formula	symmetry	system	experiment	method	remark	volume [A^3/atom]
W0.75Pt0.25Se2	P63/mmc	configurationally random alloy	-	r²SCAN+rVV10	The cell didn't keep the structure that is given, since its atoms lie 0.35 Å (rms) from their sites, so its values are those of a distorted form	21.8
Al2Se4Sn	I4/m	-	-	r²SCAN+rVV10	-	26.3
Sc2PbTiO6	R3	+2.4% biaxial strain in the (0001) plane	-	r2SCAN	-	12.8
L11 CuPt	R-3m	uniaxially strained by -0.5% along [11-20]	-	MACE-MPA-0 (machine-learned potential)	-	14.0
Hf2Ni2SiGe3	Amm2	-	-	PET-OMat-S (machine-learned potential)	-	15.7
CuLi2Rh3S6	R-3	-	-	HSE06	-	15.4
As2GaIn3Sb2	Pmm2	uniaxially strained by -0.5% along [010]	-	PET-OMat-S (machine-learned potential)	-	31.4
Se2Ti	Pbcn	-	Se2Ti (P-3m1): volume 21.60 Å³/atom (diffraction)	r2SCAN	-	22.1